- BaSi₂ in P6/mmm: RPBE lowest zone-center optical phonon frequency (negative if imaginary) -37.67 cm^-1
- InBN₂ in P4̄m2, +1% biaxial strain parallel to (110), zero out-of-plane strain: HSE06@PBE calculated smallest direct gap 1.857 eV
- cubic Na₂S: DFT-LDA calculated smallest direct gap 2.422 eV
- GaScAl₂N₄ in R3̄m: PET-MAD-S 1.6 (machine-learned potential) lowest zone-center optical phonon frequency (negative if imaginary) 129.3 cm^-1
- antifluorite Li2S in Fm-3m, -1% uniaxial strain along [111]: PET-OMAD-S (machine-learned potential) κl,avg (300 K) 12.29 W/m-K, 300 K lattice thermal conductivity (LTC) transverse to the c axis 11.99 W/m-K, κL,c(300 K) 12.89 W/m-K, mean phonon thermal conductivity κph at room temperature, excluding phonon-isotope scattering 12.77 W/m-K
- ZrCu₂Zn in Fm3̄m: r²SCAN+rVV10 calculated density 8.15 g/cc, energy relative to competing phases -18 meV per atom, cohesive energy Ec 4.23 eV/atom, density of states at the Fermi energy 0.30 per eV per atom
- hexagonal diamond Si, [11̄00], [112̄0] shear strain component = +1.5%: modified Tersoff (force field) lowest zone-center optical phonon frequency (negative if imaginary) 183.5 cm^-1
- HfZrN2 in R-3m: r2SCAN meta-GGA volume 12 Å³ per atom
- PrRhAs in I4₁md: r2SCAN meta-GGA E_form -1.2 eV/atom
- wurtzite ZnO in P63mc, +2% biaxial strain in the (0001) plane: r2SCAN meta-GGA volume 12 Å³ per atom [experiment: unstrained ZnO (P63mc): volume 11.90 Å³/atom (298 K, diffraction)]
- YTh₂SiN₅ in Ccce: r2SCAN meta-GGA calculated density 8.87 g/cc, energy relative to competing phases -24 meV per atom, cohesive energy Ec 6.72 eV/atom
- KZn₂P₂ in I4/mmm: r2SCAN meta-GGA volume 21 Å³ per atom
- LiMn₂InO₄ in Cmmm: r²SCAN+U maximal altermagnetic spin-splitting energy 0.21 eV, avg. altermagnetic splitting ΔE_avg 0.044 eV, E(lowest non-altermagnetic order) − E(lowest altermagnetic order) 2.8 meV per magnetic atom
- ThMn₂Ge₂ in I4/mmm: r2SCAN meta-GGA degree of spin polarization of the current 0.0 %, ħω_p (minimum over directions) 1.89 eV, intraband plasma frequency maximised over crystal directions 2.94 eV, resistivity scaling figure of merit ρ0 × λ 37.0 10⁻¹⁶ Ω m², best-axis resistivity scaling figure of merit ρ0 × λ 24.3 10⁻¹⁶ Ω m², (ρλ)_max (worst axis) 50.1 10⁻¹⁶ Ω m²
- Cd₃AsI₃ in P3m1: r²SCAN+rVV10 net spin moment 0.0 μB per atom
- KScO2 in R-3m: r2SCAN meta-GGA calculated VBM–CBM gap 4.2 eV